Crystal, Space group, System, Theory, Remark, Result
C14H32N2O8P2, P-1, -, r²SCAN+rVV10, -, mean C Bader volume 7.4 Å^3; mean H Bader volume 6.5 Å^3; mean P Bader volume 19.2 Å^3; mean O Bader volume 14.1 Å^3; mean N Bader volume 16.6 Å^3
Ge3As2Se6, R-3m, -, r²SCAN+rVV10 shifted to the HSE06 gap, -, calculated optical absorption onset relative to Eg 0.02 eV; lowest photon energy with direct absorption coefficient α_dir ≥ 10 μm⁻¹ 1.02 eV; direct contribution to the absorption coefficient at 589 nm 100 per μm; ideal solar cell efficiency for a 0.5 μm thick absorber with direct absorption only 17.5 %
Fm-3m KF(100) on Fm-3m RbF(100), -, -, r²SCAN+rVV10 with HSE06 band edges, -, valence-band edge of KF above that of RbF -0.468 eV; conduction-band edge of KF above that of RbF 0.190 eV
melt-quenched amorphous Al₂O₃-Nb₂O₅ (molar ratio 56:44), -, -, r²SCAN+rVV10, a learned potential made the glass, average Z*(Al) 3.15 e; average Z*(Nb) 5.28 e; average Z*(O) -2.11 e
Pd2InSn, Imma, -, DFT (r2SCAN), -, volume-normalized absorption cross section of a small nanosphere in water (400–700 nm) 15 μm²/μm³; volume-normalized absorption cross section of a small nanosphere in water (700–1350 nm) 5.3 μm²/μm³
LaIrPtGe2, P4/nmm, -, DFT (r2SCAN), -, volume-normalized absorption cross section of a small nanosphere in water (400–700 nm) 16 μm²/μm³; volume-normalized absorption cross section of a small nanosphere in water (700–1350 nm) 6.0 μm²/μm³
SrGa2P2, P63/mmc, at 600 K, DFT (r2SCAN), -, grain-interior phonon thermal conductivity parallel to a at 100 nm grain size 3.9 W m⁻¹ K⁻¹; b-axis κph within one 100 nm crystallite 3.9 W m⁻¹ K⁻¹; κL along c in a single 100 nm grain 2.6 W m⁻¹ K⁻¹
La2MoO5, I4/m, -, r²SCAN+U, -, stiffness coefficient c11 241 GPa; stiffness coefficient c12 86.4 GPa; stiffness coefficient c13 89.3 GPa; stiffness coefficient c33 213 GPa; stiffness coefficient c44 48.9 GPa; stiffness coefficient c66 60.8 GPa
Zn3SeS2 (101) surface, Cc, "outermost layer Zn3SeS2, subsurface Zn3SeS2, from the bulk band edges", hybrid DFT (HSE06), -, surface electron affinity 3.58 eV
MnFeIn2O6, Pnma, -, r²SCAN+U, -, largest site-resolved magnetic moment 3.81 μ_B; magnetization 0.00 T; energy advantage of parallel spin alignment over the best alternative arrangement -164 meV per magnetic atom
PbZr3O8, I-42m, p-type carriers, r²SCAN with spin–orbit coupling, -, (S²σ/τ)_max at T = 300 K 21 ×10¹⁰ W/(m K² s); (S²σ/τ)_max at T = 600 K 39 ×10¹⁰ W/(m K² s); (S²σ/τ)_max at T = 900 K 46 ×10¹⁰ W/(m K² s)
MgHfSi2O7, C2, -, mBJ, -, calculated direct band gap 7.152 eV
YCo4Ge6, I-42m, -, DFT (r2SCAN), "metallic, and in good metals electrons carry most of the heat", ratio of bulk modulus to shear modulus 2.13; longitudinal speed of sound 5.53 km/s; transverse elastic wave velocity vt 2.97 km/s; average sound velocity 3.32 km/s; Debye temperature θD 400 K; minimum lattice contribution to the thermal conductivity 1.0 W m⁻¹ K⁻¹
rhombohedral BaTiO3, -, Cu-on-Ti substitution (CuTi), hybrid DFT (HSE06), further charges may be stable, 300 K emission peak width (FWHM) for capture of a VBM hole by the -3 charge state 0.62 eV
BaCuV2O7, Pnma, -, r²SCAN+U, -, net magnetization 0.09 μ_B/atom
Rb2Sn(OH)6, R-3, -, DFT (r2SCAN), -, Rb-site Vzz -2.32 ×10²¹ V/m²; Rb-site field-gradient asymmetry parameter 0.00; absolute value of eQV_zz/h at the rubidium nucleus 7.49 MHz; highest nuclear quadrupole resonance frequency of rubidium 3.74 MHz; Sn-site Vzz -3.01 ×10²¹ V/m²; Sn-site field-gradient asymmetry parameter 0.00
InGaAl3N5, R3m, -, DFT-PBEsol, without LO-TO splitting, ω_max(Γ) 826 cm⁻¹
Fe3O2(PO4)2, P21/c, -, r²SCAN+U, -, ratio of bulk modulus to shear modulus 2.33; longitudinal speed of sound 6.83 km/s; transverse elastic wave velocity vt 3.57 km/s; average sound velocity 3.99 km/s; Debye temperature θD 527 K; minimum lattice contribution to the thermal conductivity 1.5 W m⁻¹ K⁻¹
CaCdPH, R-3m, on the lattice of CaZnPH, SevenNet-l3i5 (machine-learned potential), -, lowest q = 0 optical phonon frequency ν_opt (minus sign if imaginary) 73.87 cm⁻¹
AlP, P42/mnm, -, DFT (r2SCAN), -, mean Al on-site force constant 175 N/m; mean P on-site force constant 193 N/m
ZnAlB, P3m1, -, DFT (r2SCAN), -, maximum ρλ over the transport axes 18.6 ×10⁻¹⁶ Ω m²
ordered GeTe0.75Se0.25, R3m, p-type carriers, HSE06 with spin–orbit coupling, -, "S (300 K, doping 1e+18 cm⁻³) 510 μV/K; S (300 K, doping 1e+19 cm⁻³) 313 μV/K; S (300 K, doping 1e+20 cm⁻³) 132 μV/K; S (300 K, doping 1e+21 cm⁻³) 33 μV/K"
NaAuSe2, P21/c, -, r²SCAN with spin–orbit coupling, "The undoped crystal's own electrons and holes change the coefficient by 10 μV/K or more up to 10¹⁹ per cm³ at 900 K, and the second set's often at heavier doping and lower temperature too. Those values hang on the gap, and on giving electrons and holes the same relaxation time. r2SCAN usually makes a gap too narrow. HSE06 gives these bands a gap of 1.56 eV", intrinsic Seebeck coefficient at 600 K -394 μV/K; intrinsic Seebeck coefficient at 900 K -301 μV/K
Hf2VTe6, C2/m, -, r²SCAN+rVV10, -, formation enthalpy -0.78 eV per atom
Fe3In, Pm-3m, -, DFT-PBEsol, -, lowest q = 0 optical phonon frequency ν_opt (minus sign if imaginary) 137.7 cm⁻¹
LiMg2ZnInO5, Cm, -, "a hybrid's calculation of manganese's light (HSE06 ΔSCF on r²SCAN+U's structure, scaled to measurement)", -, emission energy Eem of Mn²⁺ 1.71 eV
P6422 TaSi2 (0001) on top of P63/mmc Mo2GaC (0001), -, -, r²SCAN+rVV10, -, work per unit area to separate the interface into two free surfaces 5.20 J/m2; shortest interatomic distance across the interface 2.47 Å; work function difference (TaSi2 minus Mo2GaC) -0.51 eV
Nb5B2P, I4/mcm, -, DFT (r2SCAN), -, mean Nb Bader volume 14.2 Å^3; mean B Bader volume 11.1 Å^3; mean P Bader volume 17.9 Å^3
YCu4Au8, I4/mmm, -, DFT (r2SCAN), -, mean Y Bader volume 14.9 Å^3; mean Cu Bader volume 11.2 Å^3; mean Au Bader volume 19.6 Å^3
SnCdS2, P-3m1, on the lattice of SnHgS2, DFT (r2SCAN), -, bulk modulus K 19 GPa
CaV2O6, Pmn21, -, DFT (r2SCAN), -, energy separation between the two highest valence bands 0.19 eV
YMo2F11, Ibam, -, r²SCAN+U, -, m*_DOS (electrons) 3.5 m_0; conduction band effective density of states Nc at 300 K 1.6e+20 cm^-3; separation between the lowest conduction band and the next one of the same spin 0.25 eV; hole eff. mass 11 m_0; density of states effective mass of holes 16 m_0; valence-band effective DOS at 300 K 1.7e+21 cm^-3